DFT results

Q: What does r²SCAN+D4 give for LaSeCl in Pnma?
A: The static dielectric constant ε<sub>0</sub> is 18.

Q: What does DFT (r2SCAN) give for Sr<sub>5</sub>BaSi<sub>2</sub>O<sub>10</sub> in Fmm2 ((001) in-plane biaxial strain of -3.6%, no out-of-plane cell relaxation)?
A: The static dielectric constant ε<sub>0</sub> is 15.

Task: estimate the DFT (r2SCAN) result for ReRb<sub>2</sub>CsO<sub>4</sub> in I-4 (+2.4% biaxial strain parallel to (001)).
Answer: static dielectric constant ε<sub>0</sub> 9

Task: estimate the DFT (r2SCAN) result for MgCa<sub>2</sub>P<sub>2</sub> in Cmc2<sub>1</sub>.
Answer: static dielectric constant ε<sub>0</sub> 14

Task: estimate the DFT (r2SCAN) result for TaCa<sub>3</sub>N<sub>3</sub> in Cmcm (remark: doubtful).
Answer: static dielectric constant ε<sub>0</sub> 18

Q: What does PBEsol+U give for Pd<sub>2</sub>OF<sub>3</sub> in Pm?
A: The static dielectric constant ε<sub>0</sub> is 13.

Task: estimate the DFT (r2SCAN) result for Sr3Al2N4 in Pnna.
Answer: static dielectric constant ε<sub>0</sub> 20

Task: estimate the r²SCAN+U and HSE06 result for Y2V2O7 in P-1.
Answer: static dielectric constant ε<sub>0</sub> 13

Task: estimate the DFT (PBEsol) result for dimagnesium carbide in Fm-3m (+2.25% biaxial strain parallel to (110)) (remark: doubtful).
Answer: static dielectric constant ε<sub>0</sub> 18

Q: What does DFT (r2SCAN) give for PdSr<sub>2</sub>TeO<sub>6</sub> in C2/m?
A: The static dielectric constant ε<sub>0</sub> is 12.

Task: estimate the r²SCAN+U and HSE06 result for Ni2V2O7 in C2/m.
Answer: static dielectric constant ε<sub>0</sub> 37

Q: What does r²SCAN0 give for cesium hexafluorohafnate in P-3m1?
A: The static dielectric constant ε<sub>0</sub> is 7.

In experiments on Al2Si2O5(OH)4 (P1), the static permittivity is 5.1 (powder, immersion method).
Q: What does r²SCAN and r²SCAN+rVV10 give for Al2Si2O5(OH)4 in P1?
A: The static dielectric constant ε<sub>0</sub> is 6.

Q: What does DFT (r2SCAN) give for TaPO<sub>5</sub> in P4/nmm (at p = 5 GPa)?
A: The static dielectric constant ε<sub>0</sub> is 12.

Q: What does DFT (PBEsol) give for HfSc<sub>2</sub>O<sub>5</sub> in C2/c?
A: The static dielectric constant ε<sub>0</sub> is 21.

Task: estimate the r²SCAN and r²SCAN+rVV10 result for BaAs<sub>2</sub>P in C2/m.
Answer: static dielectric constant ε<sub>0</sub> 15